r²SCAN+U shifted to the HSE06 gap gives CoLiNa4F8 (space group Cmmm, No. 65) a refractive index at 589 nm for light polarized along a of 1.40, a n (E ∥ b, λ = 589 nm) of 1.38 and a c-axis refractive index at 589 nm of 1.42. HSE06+SOC gives electrons in MgHg3Se4 (space group I-42m) an absolute Seebeck coefficient S(T = 300 K) at doping level N = 1e+18 cm⁻³ of -172 μV K⁻¹ and an absolute Seebeck coefficient S(T = 300 K) at doping level N = 1e+19 cm⁻³ of -55 μV K⁻¹. DD-RSH-CAM with spin-orbit coupling predicts that CsBe4As3 (space group P4/mmm) has a theoretical E_gap of 1.12 eV. DFT-r2SCAN predicts that MgTiAgAu (space group F-43m) has a plasma frequency of 3.53 eV, a root-mean-square Fermi velocity of 3.81 ×10⁵ m/s and a figure of merit ρ_0λ of 16.3 ×10⁻¹⁶ Ω m². DFT-r2SCAN gives InRhEr4 (space group F-43m, No. 216) a nearest-neighbour bond length d(Er–Rh) of 2.78 Å, a distance between nearest indium atoms of 3.16 Å and a nearest-neighbour bond length d(Er–In) of 3.19 Å. r²SCAN+rVV10 with HSE06 band edges predicts that Cmce KO(111) on Immm RbO(011) has a valence band lineup (KO measured from RbO) of -0.335 eV and a conduction band lineup (KO measured from RbO) of 0.403 eV. DFT-HSE06 gives KLiPbO2 (space group C2/m) a theoretical E_g (direct) of 3.57 eV, a theoretical SOC-corrected band gap of 3.32 eV and a theoretical lowest direct bandgap including spin-orbit interaction of 3.55 eV. DFT-r2SCAN gives Al5Se8 (space group F-43m) a small-sphere absorption in water over the 400–700 nm range of 0.79 μm²/μm³ and a small-sphere absorption in water over the 700–1350 nm range of 9.3 μm²/μm³. DFT-r2SCAN predicts that Sn2Mn2Ba (space group I4/mmm, No. 139) has a n(Ba 5p) per atom summed over filled states of 6.0, an occupied Ba 5p band centre relative to E_F of -13.87 eV, a n(Mn 3d) per atom summed over filled states of 5.5, an occupied Mn 3d band centre relative to E_F of -3.58 eV, a n(Sn 5s) per atom summed over filled states of 1.6 and an occupied Sn 5s band centre relative to E_F of -7.65 eV. r²SCAN+rVV10 gives monolayer MoTeSe stacked on monolayer PdSe2 a binding energy per unit area of 16.4 meV/Å^2, a vdW gap width of 3.29 Å and an interface dipole barrier of -0.0154 eV. BEEF-vdW predicts that WC (space group P4/nmm, No. 129) has a cell volume per atom of 10.6 Å³/atom. Experiment gives WC (P-6m2) a volume of 10.38 Å³/atom (diffraction). r²SCAN+rVV10 gives Zr4SiTe5 (space group C2/m, No. 12) an absorptive part of the interband relative permittivity at 0.5 eV of 15, an absorptive part of the interband relative permittivity at 0.75 eV of 12, an absorptive part of the interband relative permittivity at 1 eV of 14, an absorptive part of the interband relative permittivity at 1.25 eV of 16, an absorptive part of the interband relative permittivity at 1.5 eV of 18 and an absorptive part of the interband relative permittivity at 2 eV of 14.